| Formula | Space group | Case | lab value | Theory | Remark | Result |
|---|---|---|---|---|---|---|
| tetragonal lanthanum nickel rhodium antimonide (La2Ni4RhSb3) | P-4m2 | - | - | r2SCAN meta-GGA | - | lightness (L*) 73; a* value -1; CIELAB b* 1; metric chroma C*ab 2 |
| orthorhombic cesium thulium cobalt sulfide (CsTmCoS3) | Cmcm | - | - | r2SCAN meta-GGA | - | Néel temperature excluding 4f moments 73 K; molecular-field ordering temperature without the contribution of the 4f moments 168 K; Weiss constant θ without 4f-electron moments -184 K; magnon bandwidth 34 meV; spin-wave velocity vsw (maximum) 20 km s⁻¹ |
| trigonal La-Co-Tl compound La3Co8Tl2 | P-3m1 | - | - | r2SCAN meta-GGA | - | E_f 0.0 eV per atom |
| orthorhombic Au-In-Sn compound Au2InSn | Pmmn | - | - | r2SCAN meta-GGA | - | Vzz(In) 2.58 ×10²¹ V/m²; EFG asymmetry parameter η at the In site 0.56; magnitude of CQ(In) 48.1 MHz; frequency of the uppermost In NQR line 7.81 MHz; Vzz(Sn) 1.54 ×10²¹ V/m²; EFG asymmetry parameter η at the Sn site 0.84 |
| orthorhombic strontium magnesium zinc fluoride (SrMgZn2F8) | Cmmm | (010) face, 10.6 Å slab | - | DFT (PBEsol) | - | surface energy per unit area 0.4 J m⁻² |
| orthorhombic Mn-Fe-Ni compound MnFe8Ni3 | Pmmm | - | - | PBEsol+DMFT | - | largest lasting magnetic moment of any d shell in the paramagnetic regime 3.029 μB; maximum instantaneous local moment of a d shell 3.329 μB |
| amorphous Nb0.8P0.2O2.5 on 4H-SiC | - | - | - | r2SCAN with hybrid band edges | a learned potential made the glass | valence band discontinuity (barrier for holes from 4H-SiC into Nb0.8P0.2O2.5) 1.992 eV |
| Pb2AcBr2F5 | P63/mmc | - | - | r2SCAN+rVV10 | - | bulk modulus B 35 GPa |
| orthorhombic Ba4MgN6Si2 | Fddd | hole carriers | - | r2SCAN with spin–orbit coupling | - | maximum power factor per unit relaxation time (PF/τ) at 300 K 22 ×10¹⁰ W/(m K² s); maximum power factor per unit relaxation time (PF/τ) at 600 K 30 ×10¹⁰ W/(m K² s); maximum power factor per unit relaxation time (PF/τ) at 900 K 32 ×10¹⁰ W/(m K² s) |
| monoclinic barium bismuth niobium oxide (Ba2BiNbO6) | C2/m | - | Ba2BiNbO6 (double perovskite, R-3): band gap = 2.8 eV (film, 300 K, UV-vis-NIR absorption) | optB86b-vdW | - | calculated electronic band gap 2.0 eV |
| trigonal Pd-Au-Ni-Sn compound PdAuNiSn2 | P3m1 | +1% (10-10) biaxial strain, out-of-plane dimension fixed | - | r2SCAN meta-GGA | - | mean distance to the closest neighbouring atom 2.669 Å; minimum first-shell distance around Au 2.686 Å; maximum distance from Au to its first-shell neighbors 3.305 Å |
| Y2MnTe4 | Fd-3m | at 300 K | - | r2SCAN+rVV10 | - | κ_lat 2.9 W/m-K; kL (no isotope scattering) 2.9 W/m-K; phonon thermal conductivity κph in grains of size 100 nm 1.6 W/m-K; lattice component of thermal diffusivity 2.5 mm²/s; isochoric volumetric heat capacity 1.18 MJ/(m³ K); heat-capacity-weighted phonon–phonon linewidth in per cent of frequency 1.3 |
| orthorhombic Mn-Fe-Sn compound Mn2FeSn | Imm2 | - | - | r2SCAN meta-GGA | - | number of electrons in occupied 5p states per Sn atom 3.5; DOS-weighted average of E − EF over occupied Sn 5p states -3.85 eV |
| triclinic Ca5Co3O16Si4 | P-1 | - | - | PBEsol+DMFT at 600 K | - | share of the density of states projected onto magnetic ions at the poorer edge of that gap 56 % |
| trigonal CuO6SrTe | P312 | - | - | r2SCAN meta-GGA | - | spacing between the uppermost valence band and the next one of like spin 0.45 eV |
| orthorhombic tungsten cobalt boride (WCo2B4) | Immm | - | - | r2SCAN meta-GGA | - | worst-axis ρ0λ 24.1 ×10⁻¹⁶ Ω m² |
| monoclinic lanthanum zirconium fluoride (LaZrF7) | P2_1 | - | - | r2SCAN meta-GGA | - | ΔE(VB1–VB2) 0.00 eV |
| Li2PuSnBr8 | P-1 | - | - | r2SCAN+rVV10 | - | closest Li–Br contact distance 2.49 Å; closest Pu–Br contact distance 2.73 Å; closest Sn–Br contact distance 2.90 Å |
| Zr3S5Te | P3m1 | - | - | rVV10 | - | E_f -1.6 eV per atom |
| orthorhombic La4NS3 | Cmmm | - | - | r2SCAN meta-GGA | - | intensity reflection coefficient at 450 nm 15 %; intensity reflection coefficient at 550 nm 7 %; intensity reflection coefficient at 633 nm 44 %; intensity reflection coefficient at 650 nm 51 % |
| amorphous Si0.56Zr0.23B0.21Ox | - | - | - | r2SCAN+rVV10 | a learned potential made the glass; this method failed its lab check; its conductivities tend to be low | κ at 300 K in the Allen-Feldman model 0.678 W/m-K; thermal diffusivity coefficient at 300 K 0.375 mm²/s |
| hexagonal scandium iridium boride (ScIr3B2) | P6/mmm | (10-10) face, terminated by a half-occupied layer of ScIr over B | - | r2SCAN meta-GGA | - | average surface stress (fxx + fyy)/2 (positive in tension) 0.0 N/m |
| orthorhombic Ag2O4S | - | - | - | r2SCAN meta-GGA | - | dominant Raman mode frequency 962 1/cm; percentage contribution of the strongest mode to the total integrated Raman intensity 60; scattering efficiency of the strongest Raman-active phonon 250 ×10⁻⁹ per cm per sr; total Raman scattering efficiency 420 ×10⁻⁹ per cm per sr; Tr(ε∞)/3 3.35 |
| monoclinic Sr-Al compound Sr5Al4 | C2/m | - | - | r2SCAN meta-GGA | - | rigidity modulus 14.5 GPa; Young modulus 36.7 GPa; Poisson ratio (ν) 0.26; volumetric mass density 2.88 g/cc; bulk modulus B 23.4 GPa; Ranganathan–Ostoja-Starzewski anisotropy index 2.3 |
| (0001)-oriented rhombohedral Li-Al compound LiAl3 surface | R-3m | - | - | r2SCAN meta-GGA | - | surface energy per unit area 0.8 J m⁻² |
| tetragonal B2CNi2Y | I4/mmm | - | - | RPBE | - | net spin moment 0.0 μB/atom |
| orthorhombic strontium platinum arsenide (SrPtAs2) | Cmcm | - | - | r2SCAN meta-GGA | - | Vzz(Sr) 1.18 ×10²¹ V/m²; EFG asymmetry parameter η at the Sr site 0.27; magnitude of CQ(Sr) 8.68 MHz; frequency of the uppermost Sr NQR line 1.44 MHz |
| Rb3Ce2SnS6 | C2/m | - | - | r2SCAN+rVV10 | - | elastic stiffness constant C11 81.1 GPa; elastic stiffness constant C12 27.7 GPa; elastic stiffness constant C13 27.0 GPa; elastic stiffness constant C22 80.5 GPa; elastic stiffness constant C23 26.9 GPa; elastic stiffness constant C33 65.2 GPa |
| monoclinic Ba-Ni-Ga compound Ba3Ni4Ga2 | C2/m | - | - | r2SCAN meta-GGA | - | intensity reflection coefficient at 450 nm 50 %; intensity reflection coefficient at 550 nm 51 %; intensity reflection coefficient at 633 nm 52 %; intensity reflection coefficient at 650 nm 52 % |
| KCoO2 | P4/nmm | -2% biaxial strain in the (001) plane | - | PET-OMat-S (machine-learned potential) | not the ground state | lowest ω_opt(Γ) (< 0 if imaginary) 98.83 1/cm |
| Ni2MnSnO6 | R3 | - | - | r2SCAN+U | - | conduction-band effective mass parallel to the ab plane 2.7 m_e; electron mass parallel to the c-axis 1.4 m_e |
| orthorhombic Y-Ni-Pt compound Y4NiPt3 | Pmm2 | - | - | r2SCAN meta-GGA | - | mean Bader effective charge QB of Y 1.69 e; mean Bader effective charge QB of Ni -1.26 e; mean Bader effective charge QB of Pt -1.84 e |